DFT results

Q: What does DFT (r2SCAN) give for cubic Al$_{2}$Hf$_{6}$N [Fm-3m]?
A: The electron phonon coupling lambda is 1.00, the three lowest branches share of lambda is 16 %, the superconducting temperature is 8.8 K, the superconducting temperature anisotropic is 9.5 K, the superconducting temperature by McMillan's formula is 9.0 K and the superconducting temperature by Allen and Dynes formula is 9.6 K.

Q: What does r2SCAN+rVV10 give for WMo3Se8 [P-6m2]?
A: The gap slope with pressure is -84.8 meV/GPa, the theoretical gap slope with log volume is 3.29 eV, the theoretical least direct gap slope with log volume is -1.31 eV and the hydrostatic bulk modulus is 38.8 GPa.

Task: estimate the hybrid DFT (HSE06) result for scheelite-type lithium yttrium double molybdate [I-4].
Answer: volume 12.2 Å³ per atom
When LiYMo2O8 (P-1) is measured, the volume is 13.00 Å³/atom (diffraction).

Q: What does DFT (r2SCAN) give for rhombohedral Al$_{3}$In$_{2}$Sb$_{5}$ [R-3m]?
A: The volume is 25.4 Å³ per atom.

Task: estimate the DFT (r2SCAN) result for the (11-20) face of hexagonal AuV$_{4}$AsN$_{2}$ [P-6m2] (4.5 Å thick film).
Answer: density of states within about 0.2 eV of the Fermi level 0.834 states/eV per atom

Q: What does hybrid DFT (HSE06) give for monoclinic Ca$_{6}$Si$_{2}$O [P2$_{1}$/c]?
A: The theoretical band gap is 0.77 eV.

Task: estimate the DFT (r2SCAN) result for rhombohedral PdV$_{2}$C [R-3m].
Answer: plasma frequency 5.25 eV, rms Fermi velocity 4.29 ×10⁵ m/s, resistivity times mean free path 8.01 ×10⁻¹⁶ Ω m², lowest plasma frequency 3.42 eV, highest plasma frequency 5.96 eV and resistivity times mean free path along best axis 6.28 ×10⁻¹⁶ Ω m²

Q: What does DFT (r2SCAN) give for La2IrAu [R-3m]?
A: The reflectance (450 nm) is 37 %, the reflectance (550 nm) is 45 %, the reflectance (633 nm) is 62 % and the reflectance (650 nm) is 63 %.